DFT results

formula	symmetry	system	theory	volume [Å³ per atom]	experiment
NbC	P-6m2	+0.8% uniaxial strain along [0001]	SevenNet-0 (machine-learned potential)	11.9	unstrained NbC (Fm-3m): volume = 11.16 Å³/atom (diffraction)